First-principles data

compound; symmetry; case; functional; remark; result; experiment
rhombohedral LaAlO3; -; -; r²SCAN; -; electronic permittivity by r2SCAN 4.38; electronic permittivity 4.51 (perovskite, single crystal, FTIR reflectivity with factorized TO-LO fit)
orthorhombic Er2HfS5; Pnma; -; r²SCAN; without LO-TO splitting; top optical phonon 373 cm⁻¹; -
tetragonal CsLiZnTe2; I-4m2; -; r²SCAN; -; "hole mass (harmonic mean over directions) 0.506 m_e; shear modulus (Hill average) 14.66 GPa; Young's modulus (Hill average) 36.13 GPa; elastic constant C11 50.81 GPa; elastic constant C12 8.04 GPa"; -
trigonal KNiRhCl6; P312; neutral Cl interstitial, 27-atom supercell; r²SCAN; -; largest shift of a host atom 0.215 Å; -
Ti2Se; P63/mmc; -; r²SCAN; -; energy of formation -0.82 eV per atom; -
orthorhombic BaSr2Ga4; Immm; -; r²SCAN; -; "plasma frequency 2.42 eV; rms Fermi velocity 2.91 ×10⁵ m/s; resistivity times mean free path 27.3 ×10⁻¹⁶ Ω m²; lowest plasma frequency 1.95 eV; highest plasma frequency 3.06 eV; resistivity times mean free path along best axis 16.7 ×10⁻¹⁶ Ω m²"; -
orthorhombic CuSnIrS4; Imma; -; HSE06; -; "calculated least direct gap 1.54 eV; calculated band gap with spin-orbit coupling 1.55 eV; calculated least direct gap with spin-orbit coupling 1.55 eV"; -
tetragonal MgVPd14; P4/mmm; -; r²SCAN; -; site moments (V) 1.62 μB; -
LaSe contact to c-BN (001); -; -; r²SCAN; -; interface energy 3.13 J/m²; -
(C6H6O2)(C10H2N4); P-1; -; r²SCAN+rVV10; -; "elastic constant (C11) 27.8 GPa; elastic constant (C12) 11.4 GPa; elastic constant (C13) 14.0 GPa; elastic constant (C22) 20.2 GPa; elastic constant (C23) 5.8 GPa; elastic constant (C33) 22.3 GPa"; -
Ca2HgPb; Fm-3m; -; r²SCAN; -; "bulk over shear modulus 1.29; longitudinal sound speed 3.31 km/s; transverse sound speed 2.04 km/s; mean sound speed 2.25 km/s; Debye temperature 219 K; minimum lattice thermal conductivity 0.44 W/(m K)"; -
monoclinic La3Zn2Ge4; C2/m; -; r²SCAN; -; elastic constant (C46) 1.7 GPa; -
triclinic Er2(SeO3)3; P-1; -; r²SCAN; -; volume 14.9 Å³ per atom; volume 14.99 Å³/atom (diffraction)
Bi2Se3 (0001)/MgTe2 (100); -; -; r²SCAN+rVV10 with HSE06 band edges; -; "valence offset (film less substrate) -0.278 eV; conduction offset (film less substrate) -1.80 eV"; -
rhombohedral Y2Co3Ge; R-3m; -; PET-OMat-S (machine-learned potential); -; "elastic constant C44 29.13 GPa; highest zone-centre vibration of the computed cell 272.4 cm⁻¹; Poisson's ratio (Hill average) 0.335; longitudinal speed of sound in a polycrystal 4.872 km/s; transverse speed of sound in a polycrystal 2.429 km/s; elastic Debye temperature 323.2 K"; -
cubic RhCu3; Pm-3m; -; r²SCAN; -; "interband ε2 (3 eV) 14; interband ε2 (5 eV) 5.4"; -